| Compound | Space group | Case | Method | Remark | Result | lab value |
|---|---|---|---|---|---|---|
| zinc-blende CdTe | F-43m | Hf-on-Cd substitution, site fraction 1/16 | r²SCAN | - | a-axis lattice constant 6.571 Å; ⟨d_NN⟩ (dopant site, 4-fold coordination) 2.816 Å; relative change in volume per atom 0.644 % | - |
| orthorhombic Ba3CaO4 | Amm2 | - | r2SCAN shifted to the HSE06 gap | - | long-wavelength limit of the optical refractive index n_∞ 1.90; ε_inf 3.60; 589 nm refractive index 1.94; long-wavelength refractive-index anisotropy 0.009; Δn(589 nm) 0.010; Abbe number 30 | - |
| rocksaline MgMoN2 | - | interstitial N, at the defect's most favorable μ limit | r2SCAN with HSE06 band edges | further charges may be stable | formation energy at the VBM for charge state -1 6.39 eV | - |
| Ag3Sn deposited on GaN(000-1) | - | - | r²SCAN | - | interface energy E_int 1.35 J/m² | - |
| Cd(BF4)Br | C2/m | - | HSE | - | theoretical direct gap E_g^dir 4.70 eV; theoretical E_g (with SOC) 4.62 eV | - |
| orthorhombic Ca2NiSn3 | Fmmm | - | r²SCAN | - | average Bader volume of Ca 15.6 Å3; average Bader volume of Ni 22.3 Å3; average Bader volume of Sn 34.8 Å3 | - |
| orthorhombic BaCr2O4 | Pmmn | ion: H, by: interstitial, directions: 1 | a learned potential (on structures that it relaxed and DFT didn't) | - | lowest barrier to long-range interstitial H migration from a machine-learned interatomic potential 0.674 eV | - |
| monoclinic Si4Ta3Y2 | P2_1/c | - | r²SCAN | - | Im ε_inter at ħω = 0.5 eV 46; Im ε_inter at ħω = 0.75 eV 30; Im ε_inter at ħω = 1 eV 30; Im ε_inter at ħω = 1.25 eV 28; Im ε_inter at ħω = 1.5 eV 23; Im ε_inter at ħω = 2 eV 18 | - |
| SnGeSeTe | R3m | (11-20) surface, 4.2 Å film | HSE06@PBE | - | surface EA 3.69 eV | - |
| baddeleyite (O2Zr) | - | defect pair of a La-on-Zr substitution and a C-on-O substitution | HSE | - | (3+/0) transition level above the valence band 3.00 eV; (3+/0) transition level below the conduction band 2.21 eV; (0/-) acceptor level above the valence band 3.25 eV; (0/-) acceptor level below the conduction band 1.96 eV; (-/3-) transition level above the valence band 3.63 eV; (-/3-) transition level below the conduction band 1.57 eV | - |
| tetragonal IrRh2Zn | I-4m2 | - | SevenNet-0 (machine-learned potential) | without LO-TO splitting | ω_max(Γ) 197 1/cm | - |
| monoclinic MgV2O6(10-1)/α-CaF2(110) interface, lattice match 4 | - | - | r2SCAN+rVV10 | - | interfacial work of separation 0.637 J/m²; shortest nearest-neighbor distance across the interface 1.92 Å; potential step due to the interface dipole 1.25 eV | - |
| NdRhZn | Pnma | - | r²SCAN | - | average Bader volume of Nd 19.6 Å3; average Bader volume of Rh 23.6 Å3; average Bader volume of Zn 16.4 Å3 | - |
| ZnGeN2 | I-42d | - | r²SCAN | - | wavenumber of the lowest-lying optical phonon at the Brillouin zone centre (negative if imaginary) 170.9 1/cm | - |
| monoclinic Al4Pd2Zr3 | C2/m | - | r²SCAN | - | Im ε_inter at ħω = 0.5 eV 75; Im ε_inter at ħω = 0.75 eV 41; Im ε_inter at ħω = 1 eV 27; Im ε_inter at ħω = 1.25 eV 20; Im ε_inter at ħω = 1.5 eV 21; Im ε_inter at ħω = 2 eV 19 | - |
| cubic CaSnSr | F-43m | - | PET-OMat-S (machine-learned potential) | - | atomic volume 39.7 Å³ per atom | CaSnSr (Pnma): volume = 35.12 Å³/atom (diffraction) |
| monoclinic B2BaMnO5 | P2_1/c | - | r2SCAN+U | - | magnetization M 0.00 Bohr magnetons per atom | - |
| ZnWO4 | P2/c | - | HSE12 | - | theoretical smallest valence-to-conduction band gap at the same k-point 4.947 eV | - |
| LiTaWN4 | Pmn21 | - | r²SCAN | - | theoretical direct gap E_g^dir 1.59 eV | - |
| hexagonal AsCo2 | P-62m | - | r²SCAN | - | elastic tensor component C11 269 GPa; elastic tensor component C12 132 GPa; elastic tensor component C13 127 GPa; elastic tensor component C33 207 GPa; elastic tensor component C44 63.2 GPa | - |
| monoclinic Au3P11 | Cm | holes in the valence band | HSE06 + SOC | - | thermopower at 300 K for a doping level of 1e+18 cm⁻³ 353 uV/K; thermopower at 300 K for a doping level of 1e+19 cm⁻³ 166 uV/K; thermopower at 300 K for a doping level of 1e+20 cm⁻³ 51 uV/K | - |
| rhombohedral Ru | R-3m | - | PET-OMAD-S (machine-learned potential) | - | atomic volume 13.3 Å³ per atom | Ru (P63/mmc): volume = 13.55 Å³/atom (diffraction) |
| trigonal CGeO6Sn | P312 | - | HSE | - | wavenumber of the lowest-lying optical phonon at the Brillouin zone centre (negative if imaginary) -517.1 1/cm | - |
| rhombohedral Te2V | R-3m | - | r2SCAN+rVV10 | - | largest sphere-integrated spin magnetic moment 1.24 μB; energy of the lowest competing magnetic order relative to the lowest altermagnetic order -2.0 meV per magnetic atom | - |